Computed values

With DD-r2SCANH with spin-orbit coupling, we obtain for monoclinic Ga$_{2}$MgI$_{4}$ [C2/m, no. 12] a theoretical band gap of 3.07 eV.
With r2SCANh, we obtain for rhombohedral CuF$_{3}$ (copper(III) fluoride) [R$\bar{3}$c, no. 167] a theoretical band gap of 3.23 eV.
With HSE03, we obtain for ZnIn2Se4 [I-4] a theoretical band gap of 1.72 eV. Experimentally, it has a band gap of 1.82 eV (defect chalcopyrite, 298 K).
With r2SCAN+rVV10, we obtain for P8O17 [Pm] a theoretical band gap of 3.23 eV.
Calculations on monoclinic AlNbO4 [C2/m] (+4.5% biaxial strain in the (100) plane) with HSE06@PBE yield a theoretical band gap of 5.34 eV.
With GGA-PBE, we obtain for orthorhombic Al$_{3}$YLu$_{2}$O$_{9}$ [Cmmm, no. 65] a theoretical band gap of 3.02 eV.
With HSE, we obtain for monoclinic HfO$_{2}$HCl [C2/m, no. 12] a theoretical band gap of 6.14 eV.
Calculations on B1 potassium bromide (at 6 GPa) with HSE06@PBE yield a theoretical band gap of 6.31 eV. In experiments on KBr (Fm-3m) at ambient pressure, the band gap is 7.4 eV.
Calculations on SnSiO4 [P21/c] with HSE yield a theoretical band gap of 3.99 eV.
Calculations on cubic PbLi$_{2}$Ge [Fm$\bar{3}$m, no. 225] with HSE yield a theoretical band gap of 0.00 eV.
With HSE, we obtain for orthorhombic CuLi$_{5}$S$_{3}$ [Amm2, no. 38] a theoretical band gap of 3.84 eV.
With GGA-PBEsol, we obtain for orthorhombic SnZrHfSiO$_{8}$ [Pmmm, no. 47] (remark: doubtful) a theoretical band gap of 1.68 eV.